Computed values

## MgLa2O4 (Imma)
PBEsol results
remark: without LO-TO splitting
highest optical phonon frequency at Γ: 580 cm-1

## CaPt3Si2 (P6/mmm)
SevenNet-l3i5 (machine-learned potential) results
remark: without LO-TO splitting
highest optical phonon frequency at Γ: 363 cm-1

## BaO (F-43m)
PET-OMAD-S (machine-learned potential) results
remark: without LO-TO splitting
highest optical phonon frequency at Γ: 268 cm-1
measured: BaO (Fm-3m): highest zone-centre phonon 146 cm⁻¹ (infrared TO mode)

## TiNb3B4 (Cm)
PBEsol results
remark: without LO-TO splitting
highest optical phonon frequency at Γ: 666 cm-1

## YCuS2 (P3m1), on the lattice of YCuSe2
PBEsol results
remark: without LO-TO splitting
highest optical phonon frequency at Γ: 276 cm-1

## nickel disilicide (NiSi2) (Fm-3m)
CHGNet 0.3.0 (machine-learned potential) results
remark: without LO-TO splitting
highest optical phonon frequency at Γ: 62 cm-1

## RuGa2 (Fddd), at 4.5 GPa
r²SCAN results
remark: without LO-TO splitting
highest optical phonon frequency at Γ: 304 cm-1

## chalcopyrite ZnSnP2 (I-42d), +1.5% uniaxial strain along [110]
PBEsol results
remark: without LO-TO splitting
highest optical phonon frequency at Γ: 347 cm-1